Simulation summary

compound  symmetry  case  method  remark  result  experiment
Ag5Au5Zn2  C2/m, #12  -  r2SCAN  -  unscreened plasma frequency 7.12 eV; vF,rms 11.3 ×10⁵ m/s; ρ0 × λ 11.5 ×10⁻¹⁶ Ω m²; lowest Drude plasma frequency 6.86 eV; maximum plasma energy ħω_p 7.40 eV; best-axis ρλ 10.8 ×10⁻¹⁶ Ω m²  -
Y2Rh2In  C2/c  -  r2SCAN  -  theoretical energy band gap 0.00 eV  -
Cs2CO3  P21/c, #14  -  MACE-MPA-0 (a learned potential that was trained on PBE), at its own relaxed structure and not DFT's  -  volume per atom 23.0 Å³/atom  volume 21.21 Å³/atom (diffraction)
amorphous Zr67Ti33 oxide  -  -  r2SCAN+rVV10  a learned potential made the glass  Cahill-Pohl minimum thermal conductivity at 300 K 1.1 W/m-K; κ_min (Cahill-Pohl, high-T limit) 1.3 W/m-K; longitudinal sound speed cL 6.10 km/s; transverse acoustic velocity 3.20 km/s  -
TlCu3Co4O12  Im-3, #204  -  r2SCAN+U  -  net magnetic moment μ 0.00 Bohr magnetons per atom  -
Ba3Np2PuO9  C2/m, #12  -  r2SCAN  -  Np-projected spin moment magnitude from a calculation with spin-orbit coupling 2.39 Bohr magnetons; Pu-projected spin moment magnitude from a calculation with spin-orbit coupling 3.38 Bohr magnetons  -
BaPbRhGe2  I4mm, #107  -  optB88-vdW  -  ΔHf -0.52 eV atom⁻¹  -
NaZn(OH)3·3H2O  P-1, #2  -  r2SCAN+rVV10  -  first-order pressure coefficient of the electronic gap 61.4 meV/GPa; theoretical dE_g/d ln V -1.83 eV; theoretical logarithmic volume derivative of the minimum direct bandgap -1.86 eV; hydrostatic bulk modulus 29.8 GPa  -
BaCaMnO4  I4mm, #107  at the lattice parameters of BaSrMnO4  r2SCAN  -  largest atomic spin magnetic moment 2.582 Bohr magnetons  -
Ca4BiAsI2  P2/m, #10  -  r2SCAN+rVV10  -  distance to the convex hull 32 meV atom⁻¹; cohesive energy 3.66 eV atom⁻¹; crystal density 4.42 g cm⁻³; ΔHf (incl. SOC) -1.477 eV atom⁻¹  -
NH4CoPO4·H2O  Pnma, #62  -  r2SCAN+U+rVV10  -  hole density-of-states effective mass 4.9 m_e; effective density of states in the valence band at 300 K 2.7e+20 cm^-3; E(VB) − E(VB−1) in the spin channel of the valence-band maximum 0.00 eV  -
Ba2Sb2O7  Imma, #74  at 300 kelvin  r2SCAN  -  percentage ratio of third-order to harmonic forces under classical thermal sampling 15; four-phonon percentage of the total scattering rate of heat-carrying phonons 14; percentage of lattice thermal conductivity from wave-like tunnelling 15  -
a-HfO2–ZrO2–TiO2–Al2O3 (33.7 mol% HfO2, 28.1 mol% ZrO2, 25.8 mol% TiO2, 12.4 mol% Al2O3)  -  -  r2SCAN+rVV10  a learned potential made the glass; this method failed its lab check; its conductivities tend to be low  κ at 300 K in the Allen-Feldman model 0.954 W/m-K; thermal diffusivity D at T = 300 K 0.373 mm²/s  -
ZnAl2GeN4  I-42m  (102) surface  r2SCAN  -  surface ionization potential 5.34 eV  -
Mn3Co2PtNi2  Fmm2, #42  (001)-plane biaxial strain: +2.4%  PBEsol  doubtful  longest center-to-vertex distance in the Pt coordination polyhedron 2.566 Å; strain along the (001) plane normal -2.267 %  -
Ti5Ru4In  P4/mmm, #123  -  r2SCAN  -  avg. Bader charge (Ti) 1.35 e; avg. Bader charge (Ru) -1.49 e; avg. Bader charge (In) -0.78 e  -
CaLaPt2Zn4  Amm2, #38  -  r2SCAN  -  (ρλ)_max (worst transport axis) 36.1 ×10⁻¹⁶ Ω m²  -
trigonal discandium carbide (0001) on top of tetragonal dititanium nitride (111)  -  -  r2SCAN+rVV10  -  work of separation W_sep 3.25 J m⁻²; shortest interfacial contact distance 2.24 Å; contact potential difference 0.240 eV  -
thiogallate-type CdAl2Se4  -  free holes  r2SCAN+SOC  -  Seebeck coefficient at 300 K and a carrier concentration of 1e+18 cm⁻³ 648 uV/K; Seebeck coefficient at 300 K and a carrier concentration of 1e+19 cm⁻³ 451 uV/K; Seebeck coefficient at 300 K and a carrier concentration of 1e+20 cm⁻³ 265 uV/K; Seebeck coefficient at 300 K and a carrier concentration of 1e+21 cm⁻³ 112 uV/K  -
Mn2CoGa  Imm2  -  r2SCAN  -  bulk modulus B0 115 GPa  -
K2MgSnTe4(100)  I-42m, #121  t_film = 4.3 Å  HSE06  -  surface ionization potential 6.01 eV  -
LaNb2Fe9  R-3m, #166  -  r2SCAN  -  (ρλ)_max (worst transport axis) 19.6 ×10⁻¹⁶ Ω m²; transport spin polarisation 14 %  -
anti-CdCl2-type Cs2O  R-3m  Cl on O's site  r2SCAN+rVV10 with HSE06 band edges  further charges may be stable  (1+/0) CTL above the VBM 2.21 eV; (1+/0) CTL below the CBM 0.05 eV  -
Zn3(BO3)(PO4)  Cm, #8  -  r2SCAN  -  single-axis rms displacement u_rms (Zn, 0 K) 0.044 Å; single-axis rms displacement u_rms (B, 0 K) 0.053 Å; single-axis rms displacement u_rms (P, 0 K) 0.040 Å; single-axis rms displacement u_rms (O, 0 K) 0.058 Å  -
CsLuS2  P63/mmc  -  PBEsol  -  frequency of the lowest Γ-point optical mode (negative values denote imaginary frequencies) 36.21 1/cm  -
LiBa4Mo2N7  P2/c, #13  -  r2SCAN shifted to the HSE06 gap  -  refractive index in the long-wavelength limit 2.44; electronic dielectric constant 5.96; real refractive index (589 nm) 2.61; static electronic birefringence 0.099; birefringence at 589 nm 0.110; Abbe value 10  -
MgO  P42/mnm  -  r2SCAN  -  electron band mass 0.39 m_e  -
Ca3GeO  Pnma  -  r2SCAN  -  O quadrupolar coupling magnitude 0.038 MHz; highest zero-field quadrupole resonance frequency of the O nuclei 0.010 MHz  -
Pa(SO4)2Br  P-3m1, #164  -  r2SCAN shifted to the HSE06 gap+SOC  -  refractive index in the long-wavelength limit 1.99; electronic dielectric constant 3.95; real refractive index (589 nm) 2.19; static electronic birefringence 0.270; birefringence at 589 nm 0.512; direct absorption onset at α = 1 μm⁻¹ 2.36 eV  -
Y6Cu11O24  P-1, #2  -  Meep, on r2SCAN+U with the gap of HSE06  -  wire-grid polarizer extinction ratio at 248 nm 18.0 dB; transmittance of the wire-grid polariser at a wavelength of 248 nm 44 %  -
Sr2Sn  Pnma  temperature: 600, bands: hse06, carriers: electrons, doping: 19  AMSET without the carriers' screening of phonons (r2SCAN's bands fitted to HSE06's, with spin-orbit coupling)  -  μn at 600 K from AMSET 61 cm²/Vs; second-best-axis μn at 600 K computed with AMSET 31 cm²/Vs; POP share of the total electron scattering rate at 600 K (pure crystal) 97 %; polar optical phonon scattering rate of electrons in the pure crystal at 600 K 94.0 per ps; μn from AMSET at 600 K and 10¹⁹ electrons/cm³ 54 cm²/Vs; electrical conductivity σ calculated with AMSET for 10¹⁹ cm⁻³ electron doping at 600 K 86 S/cm  -
Tl4Pm3ErS8  R-3m, #166  -  r2SCAN+rVV10  -  ΔHf -1.70 eV atom⁻¹  -